monoclinic TiMgAc₂O₆ (P2₁/m, monoclinic) by DFT (r2SCAN) (remark: without LO-TO splitting) → top optical phonon 736 cm⁻¹
NiAs-type SnPt by DFT-PBE → volume 20.9 Å³ per atom [experiment: volume = 19.81 Å³/atom (diffraction)]
tetragonal MgBeB₄H₁₆ (P4̄, tetragonal) by r²SCAN+rVV10, harmonic → lowest optical phonon at Γ (negative if imaginary) by r2SCAN 56 cm⁻¹, highest phonon at Γ without the LO shift by r2SCAN 2566 cm⁻¹, lowest phonon among the waves that double the cell (negative if imaginary) by r2SCAN -98 cm⁻¹, most imaginary phonon (negative, or 0 if there is none) by r2SCAN -98 cm⁻¹, top of the phonon spectrum by r2SCAN 2574 cm⁻¹
Li2NiAlO4 (P2/c) by r²SCAN+U → density 4.15 g/cm³, energy above competing phases 4 meV/atom